{"compound": "HgS", "space_group": "P6₃mc", "experimental value": "HgS (F-43m): volume 25.05 Å³/atom (diffraction)", "method": "PET-OMAD-S (machine-learned potential)", "cell volume per atom [Å^3/atom]": 25.3}
{"compound": "LuY2Pt", "space_group": "P21/c", "method": "DFT (r2SCAN)", "cell volume per atom [Å^3/atom]": 27.1}
{"compound": "Li₂MnH₅", "space_group": "Cmcm", "system": "ISPIN = 1", "method": "DFT (PBE)", "formation enthalpy [eV/atom]": -0.16}
{"compound": "BaSrNH", "space_group": "R3m", "method": "DFT (r2SCAN)", "crystal density [g/cm3]": 4.56, "energy relative to the most stable decomposition products [meV per atom]": 54, "cohesive energy per atom [eV/atom]": 3.41}
{"compound": "KCu₅S₃", "space_group": "Cmcm", "method": "DFT (r2SCAN)", "cell volume per atom [Å^3/atom]": 18.0}
{"compound": "K₂PdC₂", "space_group": "P3̄m1", "system": "uniaxial ε_[0001] = +1.5%, ε⊥ = 0", "method": "DFT (PBEsol)", "CBM effective mass [m₀]": 0.39}
{"compound": "TiCo₂Zn", "space_group": "Fm3̄m", "method": "DFT (r2SCAN)", "crystal density [g/cm3]": 7.86, "energy relative to the most stable decomposition products [meV per atom]": -33, "cohesive energy per atom [eV/atom]": 4.19, "total DOS at the Fermi energy [per eV per atom]": 0.44}
{"compound": "SrZrN₂", "space_group": "R3̄m", "method": "rev-vdW-DF2", "crystal density [g/cm3]": 5.93, "energy relative to the most stable decomposition products [meV per atom]": -94}
{"compound": "zinc-blende GaP", "space_group": "F-43m", "system": "-1% biaxial strain in the (001) plane", "experimental value": "GaP (F-43m): band gap 2.2 eV (p-type)", "method": "HSE06@PBE", "calculated band gap [eV]": 2.14}
{"compound": "LaOBr", "space_group": "P4/nmm", "experimental value": "optical gap 5.35 eV (powder, diffuse reflectance edge)", "method": "hybrid DFT (HSE06)", "calculated band gap [eV]": 5.23}
{"compound": "HgCd₂S₃", "space_group": "P3m1", "system": "in the unit cell of HgZn₂S₃", "method": "GLLB-SC", "CBM effective mass [m₀]": 0.14}
{"compound": "LuAuSn", "space_group": "F-43m", "experimental value": "a = 6.563 Å (MgAgAs type, X-ray powder diffraction)", "method": "DFT (PBEsol)", "crystal density [g/cm3]": 11.56, "average nearest-neighbour interatomic distance [Å]": 2.840, "lattice constant a [Å]": 6.558, "avg. NN distance at the Lu site (4 neighbors) [Å]": 2.840}
{"compound": "RbAu2Br3", "space_group": "Cmcm", "system": "on the lattice of CsAu2Br3", "method": "PBE+D3", "calculated band gap [eV]": 1.39}
{"compound": "hexagonal Li₃P", "method": "MS2", "min. optical phonon freq. at Γ (imag. as negative) [cm-1]": 129.7}
{"compound": "CaRh₂P₂", "space_group": "I4/mmm", "method": "DFT (PBEsol)", "calculated band gap [eV]": 0.00}
{"compound": "Mg₂B₂O₅", "space_group": "P1̄", "experimental value": "volume 9.57 Å³/atom (diffraction)", "method": "DFT (r2SCAN)", "cell volume per atom [Å^3/atom]": 9.5}
{"compound": "rock-salt LaP", "space_group": "Fm3̄m", "method": "DFT (PBEsol)", "Poisson's ratio (Hill)": 0.252, "polycrystalline P-wave velocity [km s⁻¹]": 5.148, "vt (polycrystal) [km s⁻¹]": 2.964, "θD from elastic constants [K]": 328.0}
{"compound": "Nb₉O₁₈I₁₀", "space_group": "P1̄", "method": "r2SCAN+rVV10", "crystal density [g/cm3]": 4.41, "energy relative to the most stable decomposition products [meV per atom]": 28, "cohesive energy per atom [eV/atom]": 5.57}
{"compound": "Cs₂CuPdI₅", "space_group": "Pmm2", "method": "r2SCAN+rVV10", "CBM effective mass [m₀]": 0.34}
{"compound": "Ti5Sn3Se", "space_group": "P63/mcm", "method": "DFT (r2SCAN)", "magnetic moment per atom [μB per atom]": 0.00}
{"compound": "spinel ZnAl₂Se₄", "method": "DFT (r2SCAN)", "high-frequency dielectric constant ε∞": 7.05, "frequency of the softest optical mode at the Brillouin-zone center [cm-1]": 92, "max. Gamma-point phonon frequency (incl. LO/TO splitting) [cm-1]": 386, "Pekar factor 1/ε∞ − 1/ε_0": 0.0582}
{"compound": "half-Heusler TiPdSb", "system": "compare: mixture", "method": "RPBE against the same mixture", "energy above the competing-phase mixture (RPBE) [meV per atom]": 97}
{"compound": "Mg₃As₂", "space_group": "I4̄2d", "experimental value": "Mg3As2 (cubic, Ia-3): band gap 2.6 eV", "method": "hybrid DFT (HSE06)", "calculated lowest direct bandgap [eV]": 1.99}
{"compound": "Li₃RhSi", "space_group": "R3̄m", "method": "r2SCAN+rVV10", "crystal density [g/cm3]": 3.78, "energy relative to the most stable decomposition products [meV per atom]": 35, "cohesive energy per atom [eV/atom]": 3.53, "total DOS at the Fermi energy [per eV per atom]": 0.36}
{"compound": "CuAlTe₂", "space_group": "I4̄2d", "experimental value": "Debye temperature 303 K (chalcopyrite)", "method": "DFT (PBEsol)", "elastic modulus C33 [GPa]": 79.35, "elastic modulus C44 [GPa]": 34.01, "Poisson's ratio (Hill)": 0.308, "polycrystalline P-wave velocity [km s⁻¹]": 4.141, "vt (polycrystal) [km s⁻¹]": 2.179, "θD from elastic constants [K]": 242.1}
{"compound": "DyMgNi4", "space_group": "F-43m", "method": "DFT (r2SCAN)", "cell volume per atom [Å^3/atom]": 13.8}
{"compound": "Mn2TlSbTe", "space_group": "P3m1", "method": "DFT (r2SCAN)", "maximum spin polarization of the current over all directions [%]": 0.0, "max. AM spin splitting [eV]": 0.00, "mean altermagnetic band splitting [eV]": 0.000}
{"compound": "Hg₃V₂O₈", "space_group": "P2₁/c", "method": "r2SCAN+rVV10", "magnetic moment per atom [μB per atom]": 0.00}
{"compound": "ilmenite-type ZnGeO3", "space_group": "R-3", "system": "gap: HSE06, wavelength: 589, thickness: 500", "method": "an independent-particle absorption spectrum (r2SCAN, shifted to HSE06's gap)", "Abbe's number": 48.3}
{"compound": "AgPt", "space_group": "P4/mmm", "method": "DFT-LDA", "remark": "doubtful", "D(E) averaged from about 0.4 eV below to about 0.4 eV above EF [states/eV per atom]": 0.654}
{"compound": "Cs3MgH4F", "space_group": "I4/mcm", "method": "DFT (r2SCAN)", "magnetic moment per atom [μB per atom]": 0.00}
{"compound": "Al3InP4", "space_group": "P-43m", "method": "DFT (PBEsol)", "formation enthalpy [eV/atom]": -0.48}